First-principles data

HSE run on BiBr6Fr (R-3, #148) finished: lattice constant a = 10.84 Å, lattice constant c = 9.593 Å, density = 4.651 g/cm³, mean distance to the nearest neighbour = 2.818 Å, shortest distance from Bi to its first shell of neighbours = 2.665 Å, longest distance from Bi to its first shell of neighbours = 2.665 Å
revTPSS run on YCrO4 (I41/amd) finished: lattice constant a = 7.151 Å, lattice constant c = 6.245 Å; vs measured: a = 7.089, c = 6.281 Å (zircon, 300 K, powder XRD)
r²SCAN run on monoclinic indium tantalate, zinc-for-tantalum substitution, on 1 of 4 sublattice sites finished: lattice constant a = 4.802 Å, lattice constant b = 5.835 Å, lattice constant c = 5.196 Å, mean distance from the doped site to its 6 nearest neighbours = 2.037 Å, change in volume per atom = 0.354 %
r²SCAN run on GdRh2 (Fd-3m, #227) finished: lattice constant a = 7.523 Å; vs measured: a = 7.525 Å (MgCu2 type)
r²SCAN run on BaCaPb (Pnma, #62), at 1 gigapascals finished: lattice constant a = 8.849 Å, lattice constant b = 5.309 Å, lattice constant c = 9.616 Å, density = 5.655 g/cm³, mean distance to the nearest neighbour = 3.359 Å, shortest distance from Ba to its first shell of neighbours = 3.585 Å
r²SCAN run on Mg2Y3 (P4/mmm, #123), at 1.5 gigapascals finished: lattice constant a = 3.722 Å, lattice constant c = 20.21 Å, density = 3.741 g/cm³, mean distance to the nearest neighbour = 3.289 Å, shortest distance from Mg to its first shell of neighbours = 3.254 Å, longest distance from Mg to its first shell of neighbours = 3.268 Å
r²SCAN run on ordered Ga0.2Al0.8Sb0.2As0.8 (Imm2, #44), at 6 gigapascals finished: lattice constant a = 3.986 Å, lattice constant b = 19.93 Å, lattice constant c = 5.624 Å, density = 4.454 g/cm³, mean distance to the nearest neighbour = 2.418 Å, mean distance from the Sb site to its 4 nearest neighbours = 2.561 Å
r²SCAN run on Ti2Pt6B (Fm-3m) finished: lattice constant a = 8.097 Å, density = 15.98 g/cm³, mean distance to the nearest neighbour = 2.265 Å
r²SCAN run on IrSi2Ti2 (C2/m, #12) finished: lattice constant a = 9.739 Å, lattice constant b = 3.862 Å, lattice constant c = 8.995 Å
r²SCAN run on Mg2PtPd3 (Cmmm) finished: lattice constant a = 3.994 Å, lattice constant b = 12.25 Å, lattice constant c = 3.784 Å, density = 10.10 g/cm³, mean distance to the nearest neighbour = 2.723 Å, mean distance from Pd to its 12 nearest neighbours = 2.798 Å
r²SCAN run on Cd2SSe (Pmm2) finished: lattice constant a = 4.248 Å, lattice constant b = 8.501 Å, lattice constant c = 11.99 Å
r²SCAN run on Sb4Sc2Zn (P-4m2, #115), -1.6% equibiaxial strain in (001) finished: lattice constant a = 4.109 Å, lattice constant c = 9.987 Å, density = 6.324 g/cm³, mean distance to the nearest neighbour = 2.838 Å, shortest distance from Sb to its first shell of neighbours = 2.644 Å, longest distance from Sb to its first shell of neighbours = 3.138 Å